* Sr2NH [R-3m]: r²SCAN maximum polar LO phonon wavenumber 843 cm-1
* CaMnFeP2 [I-4m2]: r²SCAN (remark: metallic, and in good metals electrons carry most of the heat) Pugh's ratio B/G 1.61, longitudinal acoustic velocity 4.73 km s⁻¹, transverse elastic wave velocity v_t 2.76 km s⁻¹, average acoustic velocity 3.06 km s⁻¹, Debye temperature (Θ_D) 356 K, lower limit of lattice thermal conductivity 0.87 W m⁻¹ K⁻¹
* Tl4RbBr2Cl3 [Immm]: r2SCAN+rVV10 calculated VBM–CBM gap 2.84 eV
* Pb2CdMgRb4 [C2/m]: r²SCAN E_above_hull 0.0 meV per atom, cohesive energy 1.67 eV per atom, calculated density 4.26 g/cm^3, ΔE_f with SOC -0.264 eV per atom
* AlHf3N(1 3 0) slab [Cmcm]: r²SCAN adsorption energy of intact NH3 (r²SCAN) -1.26 eV
* LiIr [P-6m2]: GGA-PBEsol ab-plane electron-phonon resistivity at 300 K 6.081 uOhm cm, dimensionless electron–phonon coupling λ_el-ph 0.341
* a-Si40Se32S28: r2SCAN with HSE06's shift (remark: a learned potential made the glass) real part of the refractive index at 1550 nm 2.102
* SnGe2TeSe2 [Cmc21]: r2SCAN + spin-orbit coupling hole-band spin splitting 34 meV, spin splitting of the conduction band 78 meV
* InRu5Si4 [P4/mmm]: r²SCAN G-modulus 89.7 GPa, E-modulus 239 GPa, Poisson ratio (ν) 0.33, calculated density 9.22 g/cm^3, bulk modulus of elasticity 237 GPa, universal anisotropy 1.3
* NbIr [Pmma]: r²SCAN V/N 15.9 A^3/atom [expt.: NbIr (P4/mmm): volume = 15.67 Å³/atom (diffraction)]
* WV8In7O28 [C2]: r²SCAN G-modulus 45 GPa, E-modulus 123 GPa
* β-Zn2P2O7, magnesium atom occupying a zinc lattice site (Mg_Zn), in the growth environment that most promotes this defect: r2SCAN with HSE06 band edges formation energy at the VBM for charge state 0 0.01 eV
* PtCoO2(0001) covered by Nb(110), coincidence cell 3: r2SCAN+rVV10 work of separation W_sep 6.91 J m-2, shortest nearest-neighbour distance across the interface 2.50 Å, contact potential -0.646 eV
* Zn3SeS2 [Cc]: r²SCAN elastic constant C46 -12.5 GPa
* Sb2TeS2 [R3m], holes: HSE06 + spin-orbit coupling thermoelectric power (TEP) at 900 K with doping of 1e+18 per cubic centimetre 246 μV/K, thermoelectric power (TEP) at 900 K with doping of 1e+19 per cubic centimetre 495 μV/K, thermoelectric power (TEP) at 900 K with doping of 1e+20 per cubic centimetre 323 μV/K, thermoelectric power (TEP) at 900 K with doping of 1e+21 per cubic centimetre 144 μV/K
* Ag2ScO4 [I41/a], under uniaxial strain of +0.75% in the [001] direction: GGA-PBEsol V/N 11.4 A^3/atom